Computed values

crystal & symmetry & system & method & remark & highest zone-center phonon frequency [cm⁻¹] & experiment \\
\hline
La2 N1 Sn1 Y1 & P4/mmm, #123 & - & PET-OMAD-S (machine-learned potential) & without LO-TO splitting & 306 & - \\
Co1 La3 Sn1 & Pm-3m, #221 & biaxial ε∥ = +0.8%, (111) plane & r²SCAN & without LO-TO splitting & 121 & - \\
Ca1 H6 La1 Na1 & P3, #143 & - & HSE & without LO-TO splitting & 1141 & - \\
Co1 Ga5 Rh4 & P4/mmm, #123 & - & GGA-PBEsol & without LO-TO splitting & 252 & - \\
Ba3 O24 Sr5 Ti8 & P4/mmm, #123 & - & r²SCAN & has imaginary modes; without LO-TO splitting & 810 & - \\
Bi1 Cu1 Se3 Sr1 & P21/m, #11 & - & r2SCAN+rVV10 & without LO-TO splitting & 184 & - \\
Cu4 Ti3 & I4/mmm, #139 & biaxial ε∥ = +1%, (001) plane & EAM (force field) & without LO-TO splitting & 273 & - \\
AuLiCuPSe4 & I-4 & +1% uniaxial strain along [001] & HSE & without LO-TO splitting & 415 & - \\
Bi1 La3 S6 & Cmc21, #36 & - & r2SCAN+rVV10 & has imaginary modes; without LO-TO splitting & 308 & - \\
1T-platinum disulfide & P-3m1, #164 & biaxial ε∥ = -3%, (10-10) plane & LDA & without LO-TO splitting & 355 & PtS2 (P-3m1): highest zone-centre phonon 343 cm⁻¹ (film, Raman) \\
Ba4 Bi4 In1 Tl3 & Cm, #8 & using the Ba4Tl3InSb4 cell parameters & r²SCAN & without LO-TO splitting & 119 & - \\
Co1 Sc1 Zn1 Zr1 & P4mm, #99 & applied [001]–[100] shear of +4.5% & PET-OMat-S (machine-learned potential) & without LO-TO splitting & 234 & - \\